Calculated properties

At the r2SCANh level, TiPoO4 (Pc) shows a calculated smallest valence-to-conduction band separation at the same k-point of 4.03 eV and a ρ of 7.15 g/cm^3.
At the r2SCAN+U level, CsMnF$_{4}$ (P4/n, No. 85) shows a Curie temperature T$_{C}$ of 60 K, a magnetic transition temperature (MFA) of 147 K, a paramagnetic Curie–Weiss temperature of 147 K and a total magnon bandwidth W$_{mag}$ of 37 meV. In experiments on CsMnF4 (P4/n), the Curie temperature is 18.9 K. In experiments on CsMnF4 (phase not stated), the Curie-Weiss temperature is 27 K (powder, magnetic susceptibility).
At the DFT (r2SCAN) level, HfNi$_{9}$Ge$_{2}$ (P4/mmm, No. 123) shows a ρλ along the worst axis of 27.9 ×10⁻¹⁶ Ω m².
According to PBEsol+U, the (001) surface of AmI2 (P21/c) (11.4 Å film) has a largest atomic spin magnetic moment of 6.700 μ_B.
According to DFT (r2SCAN), Zr$_{2}$Ni$_{2}$GaBi (I-42d, No. 122) has an effective mass of electrons of 0.67 m0.
At the r2SCAN + SOC level, AgScS$_{2}$ (P-3m1, No. 164) (remark: The undoped crystal's own electrons and holes change the coefficient by 10 μV/K or more up to 10¹⁸ per cm³ at 900 K, and the second set's often at heavier doping and lower temperature too. Those values hang on the gap, and on giving electrons and holes the same relaxation time. r2SCAN usually makes a gap too narrow. HSE06 gives these bands a gap of 1.91 eV) shows an intrinsic thermopower at 900 K of 146 μV/K.
At the HSE06 + SOC level, Pt$_{5}$GaP (P4/mmm, No. 123) shows an intrinsic conductivity normalised by the relaxation time τ at 300 K of 170 ×10¹⁸ per Ω m s, an intrinsic conductivity normalised by the relaxation time τ at 600 K of 170 ×10¹⁸ per Ω m s and an intrinsic conductivity normalised by the relaxation time τ at 900 K of 180 ×10¹⁸ per Ω m s.
At the DFT (r2SCAN) level, Mo$_{2}$Si$_{3}$C$_{5}$ (Imm2, No. 44) shows a density of electronic states g(E) within roughly 0.2 eV on either side of the Fermi level of 0.300 states/eV per atom.
At the r2SCAN+rVV10 level, Ti$_{3}$Ge(100) covered by Pd$_{7}$Se$_{4}$(100) shows a work of separation (WoS) of 4.16 J/m^2 and a shortest distance across the interface of 2.50 Å.
According to r2SCAN+rVV10 with HSE06 band edges, a N atom occupying a S lattice site in Cs$_{3}$Pr$_{2}$PmS$_{6}$ (C2/m, No. 12) (lattice site 8j, frac. coords. 0.23 0.34 0.69, grown under conditions where the defect forms most readily) (remark: further charges may be stable) has a defect formation energy of the +3 charge state for E$_{F}$ at the valence band edge of 0.19 eV, a defect formation energy of the +2 charge state for E$_{F}$ at the valence band edge of 0.12 eV, a defect formation energy of the +1 charge state for E$_{F}$ at the valence band edge of 1.15 eV, a defect formation energy of the 0 charge state for E$_{F}$ at the valence band edge of 2.25 eV and a defect formation energy of the -1 charge state for E$_{F}$ at the valence band edge of 3.22 eV.
At the DFT (r2SCAN) level, Sr$_{3}$Ag$_{4}$Zn$_{4}$ (Immm, No. 71) shows an elastic constant C$_{11}$ of 54.9 GPa, an elastic constant C$_{12}$ of 30.1 GPa, an elastic constant C$_{13}$ of 40.3 GPa, an elastic constant C$_{22}$ of 72.0 GPa, an elastic constant C$_{23}$ of 49.0 GPa and an elastic constant C$_{33}$ of 76.0 GPa.
At the r2SCAN+rVV10 level, Cu2InGaTe2Se2 (C2) shows a main component V$_{zz}$ of the EFG tensor at In of 1.87 ×10²¹ V/m², a (V$_{xx}$ − V$_{yy}$)/V$_{zz}$ at the In site of 0.79, an In quadrupolar coupling constant C$_{Q}$ (absolute value) of 34.9 MHz, a maximum indium nuclear quadrupole resonance (NQR) frequency of 5.52 MHz, a main component V$_{zz}$ of the EFG tensor at Ga of -1.40 ×10²¹ V/m² and a (V$_{xx}$ − V$_{yy}$)/V$_{zz}$ at the Ga site of 0.02.
According to DFT (r2SCAN), LaScPd$_{2}$Si$_{2}$ (P-3m1, No. 164) has a Re ε$_{r}$ at 633 nm wavelength of 3.2 and an imaginary part of the dielectric function at 633 nm of 13.
At the hybrid DFT (HSE06) level, BaGd$_{2}$Se$_{3}$ (C2/m, No. 12) (+1.6% isotropic strain within the (100) plane) shows a calculated bandgap of 0.00 eV.
At the DFT (r2SCAN) level, Mg5ZnS3Se3 (R3) shows a lattice parameter a of 7.070 Å, a cell parameter along the c axis of 19.84 Å, a ρ of 3.016 g/cm^3, a mean NN distance of 2.453 Å and a S–neighbour distance averaged over the 4 closest atoms of 2.460 Å.
At the DFT (r2SCAN) level, ErMoB$_{4}$ (1 0 0) (Pbam, No. 55) (terminated by B (out of ErMoB) over B, ErMo (out of ErMoB) and B, from the bulk band edges) (remark: 4f levels left out) shows a surface electron affinity χ of 4.25 eV.
At the DFT (r2SCAN) level, the TiSi–AlGaN$_{2}$(10-10) interface shows an interfacial energy of 0.76 J/m^2.
At the DFT (r2SCAN) level, SrIrSiN (P4/nmm, No. 129) shows an ε″ (interband, 3 eV) of 7.0 and an ε″ (interband, 5 eV) of 5.0.
According to DFT (r2SCAN), Zr$_{2}$VFe$_{3}$ (R-3m, No. 166) (remark: doubtful) has a lowest zone-center optical phonon frequency (negative if imaginary) of 154.0 cm⁻¹.
According to DFT (r2SCAN), SrAuIn6 (P4/mmm) has a lightness in the CIE L*a*b* color space of 84, a colour parameter a* of 1, a colour coordinate b* of -3 and a chroma in the CIE L*a*b* colour space of 4.
At the hybrid DFT (HSE06) level, MnZnB (Cmmm) (remark: doubtful: it relaxed to a cell whose proportions differ from the given one's by over 8%) shows a ΔE$_{f}$ of 0.09 eV atom⁻¹.
According to DFT (r2SCAN), Mn$_{2}$Al$_{3}$ (P-1, No. 2) has a mean Bader basin volume V$_{Bader}$ of Mn of 16.2 Å³ and a mean Bader basin volume V$_{Bader}$ of Al of 12.7 Å³.
At the DFT (r2SCAN) level, SrCu2Zn3 (Cmcm) shows a ΔE$_{f}$ of -0.21 eV atom⁻¹.
According to r2SCAN + SOC, SrCrRuP$_{2}$ (I-4m2, No. 119) has a Ru orbital moment for magnetization along the c axis of -0.002 μ_B, a P orbital moment for magnetization along the c axis of 0.003 μ_B, a Ru orbital moment for magnetization along the a axis of -0.005 μ_B and a P orbital moment for magnetization along the a axis of 0.001 μ_B.